LuWO4 (P2/c), at 5 GPa
functional: HSEsol
remark: doubtful: the run may have ended in a false, metastable or unconverged electronic or spin state
mean density of states in a window of roughly ±0.4 eV centred on E_F: 0.216 states/eV per atom

NiPdAs (P4/nmm)
functional: DFT-r2SCAN
main component V_zz of the EFG tensor at Ni: 0.68 ×10²¹ V/m²
asymmetry parameter of the electric field gradient at Ni: 0.00
size of the Ni NMR quadrupolar coupling C_Q: 2.68 MHz
highest NQR transition frequency for Ni: 1.34 MHz
main component V_zz of the EFG tensor at As: -4.83 ×10²¹ V/m²
asymmetry parameter of the electric field gradient at As: 0.00

Na2La2Ti3O10 (I4/mmm)
functional: DFT-r2SCAN
bulk modulus B_0: 135 GPa

tetragonal Ag1 Ba1 Ga1 Sn2 (I4mm)
functional: PET-OMat-S (machine-learned potential)
wavenumber of the lowest-lying optical phonon at the Brillouin zone centre (negative if imaginary): 55.11 cm^-1

monoclinic Ag2 S1 Se3 Y2 (Cm)
functional: DFT-r2SCAN
electron effective mass: 0.44 mₑ

hexagonal O11 Sr1 V6(101̄0) slab (P6₃/mmc), terminated by SrVO₂ (out of SrVO₄), with O beneath
functional: DFT-r2SCAN
electron work function: 3.6 eV

Ni2In-type SrH₂
functional: r²SCAN + SOC
electrical conductivity per relaxation time σ/τ of the undoped material at 900 K: 0.00010 ×10¹⁸ per Ω m s

tetragonal Cu1 N2 P1 (I4̄2d), ε_[001] = -3.6%, uniaxial
functional: DFT (LDA)
strain energy per atom: 8.667 meV/atom
uniaxial normal stress (compression negative): -7.951 GPa

hexagonal Al3 Ca3 Ir1 Si2 (P6̄2m)
functional: DFT-r2SCAN
d_NN(Ir–Al): 2.69 Å
d_NN(Al–Si): 2.71 Å
d_NN(Ca–Ir): 2.91 Å

tetragonal Bi2 Mg1 O4 (P4₂/mbc)
functional: DFT-r2SCAN
6s-projected electron count per Bi site in the occupied bands: 1.6
VBM-referenced center of mass of the occupied Bi 6s partial DOS: -8.22 eV
6p-projected electron count per Bi site in the occupied bands: 1.6
VBM-referenced center of mass of the occupied Bi 6p partial DOS: -3.11 eV
2p-projected electron count per O site in the occupied bands: 5.1
VBM-referenced center of mass of the occupied O 2p partial DOS: -2.15 eV

amorphous Ta₀.₂₈₅₇O₀.₇₁₄₃, Ta-site Se, site-averaged
functional: DFT-HSE06
remark: this method failed its lab check; a learned potential made the glass
(+1/0) defect level above the top of the valence band: 2.84 eV
(+1/0) defect level below the bottom of the conduction band: 2.04 eV
(0/−1) defect level above the top of the valence band: 1.38 eV
(0/−1) defect level below the bottom of the conduction band: 3.51 eV
(+1/−1) defect level above the top of the valence band: 2.11 eV
(+1/−1) defect level below the bottom of the conduction band: 2.77 eV

tetragonal Ge1 Hg2 Po4 (I4̄)
functional: r²SCAN+rVV10
reflectivity (450 nm): 44 %
reflectivity (550 nm): 48 %
reflectivity (633 nm): 46 %
reflectivity (650 nm): 45 %

orthorhombic Ca1 Fe1 Si1 (Cmme)
functional: r²SCAN+rVV10
d_NN(Fe–Si): 2.42 Å
d_NN(Ca–Fe): 3.02 Å

cubic F3 Sc1 (Pm3̄m), Sc-site Al, growth conditions giving the lowest defect formation energy
functional: r²SCAN with HSE06 band edges
defect formation enthalpy with the Fermi energy at midgap: 0.32 eV

orthorhombic Ge4 Pt4 Y3 (Immm)
functional: DFT-r2SCAN
interband ε_2 at 3 eV: 16
interband ε_2 at 5 eV: 8.6

orthorhombic Co1 Hf1 Ni1 Si2 (Cccm)
functional: SevenNet-l3i5 (machine-learned potential)
mean atomic volume: 14 Å³ per atom

orthorhombic Sb1 Se4 Sn2 (Fdd2)
functional: r²SCAN+rVV10
DOS at the Fermi level (SOC included): 0.23 per eV per atom

W3MoSe4S4 (P-6m2), (0001) surface, ending in S over W, S, Se and W, from the bulk band edges
functional: DFT-HSE06
conduction band minimum below the vacuum level: 4.2 eV

rhombohedral Au2 Ge1 Sb1 (R3̄m), neutral vacancy on the Au sublattice, 28-atom supercell
functional: AM05
mean density of states in a window of roughly ±0.4 eV centred on E_F: 0.448 states/eV per atom

AgAlTe2 (I-42d), on the r2SCAN+rVV10 structure
functional: B3LYP
calculated bandgap energy: 2.4 eV
experiment: band gap = 2.27 eV (300 K, room-temperature measurement quoted from Tell et al.)

InGa4Sb5 (I-4m2)
functional: SevenNet-l3i5 (machine-learned potential)
wavenumber of the lowest-lying optical phonon at the Brillouin zone centre (negative if imaginary): 33.40 cm^-1

monoclinic N6 Sc1 Y5 (C2/m), Sc-site Mg
functional: DD-RSH-CAM
(0/−1) defect level above the top of the valence band: 0.00 eV
(0/−1) defect level below the bottom of the conduction band: 1.07 eV

trigonal Fe1 I1 O6 Ra1 (P312)
functional: DFT-r2SCAN
mean combined spin moment of each Fe atom and the polarization it induces: 5 μB

orthorhombic Cl3 K1 Sn1 (Pnma)
functional: r²SCAN+rVV10
VBM-referenced center of mass of the occupied Cl 3p partial DOS: -2.26 eV